At the PBEsol+DMFT level, Ni2Co7 in Immm (-1% isotropic strain within the (100) plane) shows a calculated electronic band gap of 0.00 eV.
According to hybrid DFT (HSE06), AgMg2InTe4 in I-42m has a calculated electronic band gap of 2.06 eV.
Experimentally, Sb2Te2Se (R-3m) has a band gap of 0.34 eV (296 K, optical transmission). At the hybrid DFT (HSE06) level, tetradymite-type Sb2Te2Se (remark: without spin-orbit coupling) shows a calculated electronic band gap of 0.36 eV.
At the hybrid DFT (HSE06) level, a random alloy of Mg2Si0.257Sn0.743 in Fm-3m shows a calculated electronic band gap of 0.36 eV.
According to rMS-RPBEl, YFeGa in P4/nmm (-1% isotropic strain within the (110) plane) has a calculated electronic band gap of 0.00 eV.
According to DFT (LDA), the (001) surface of CsZnI3 in C2/m (12.3 Å film) has a calculated electronic band gap of 3.25 eV.
When NbP (I41md) is measured, the band gap is 0 eV (non-centrosymmetric tetragonal, metallic, no gap). At the hybrid DFT (HSE06) level, NbP in I4_1md shows a calculated electronic band gap of 0.00 eV.
At the r2SCANh level, AgCdAlTe3 in Cc shows a calculated electronic band gap of 1.57 eV.